Task: estimate the PBEsol, from the optical spectrum result for Sc2AlSi2 in Immm (wavelength: 633, thickness: 10).
Answer: plasma energy of the free electrons 4.18 eV

Q: What does PBEsol give for Ta2RuAg in I4/mmm?
A: The volume is 16.0 Å³ per atom.

Task: estimate the PET-OMat-S (machine-learned potential) result for Fe2CoNi in P-6m2 (+1% biaxial strain in the (11-20) plane).
Answer: energy relative to the unstrained cell 2.348 meV/atom and mean in-plane stress, positive in tension 3.490 GPa

Task: estimate the r²SCAN result for Ni3Si in Fm-3m.
Answer: net magnetic moment 0.00 μB per atom

Task: estimate the PBE result for rock-salt InTe (at 8 GPa).
Answer: volume 27.4 Å³ per atom
As measured, InTe (Fm-3m) at ambient pressure has a volume of 29.22 Å³/atom (diffraction).

Q: What does r²SCAN give for Cs2Pd3Hg4Pb in R-3m?
A: The density is 8.98 g/cm³, the energy above competing phases is 24 meV/atom, the cohesive energy is 2.11 eV/atom and the states at Fermi level is 0.56 per eV per atom.

Q: What does r²SCAN give for MoRu3 in P-6m2?
A: The volume is 14.0 Å³ per atom.

Q: What does r²SCAN give for LiSrLuN2 in P3m1?
A: The formation energy is -1.16 eV per atom.

Task: estimate the r²SCAN+U result for BiFeF6 in R-3.
Answer: density 5.18 g/cm³

Q: What does vdW-DF-cx give for BaCCl in C2/m?
A: The net magnetic moment is 0.00 μB per atom.

Q: What does PBE+D3(BJ) give for a two-dimensional structure of Zn2NCl in P3m1 (4 layers)?
A: The cleavage energy is 0.40 J/m².

Q: What does HSE06 give for KAgF2 in Fd-3m?
A: The calculated band gap is 3.73 eV.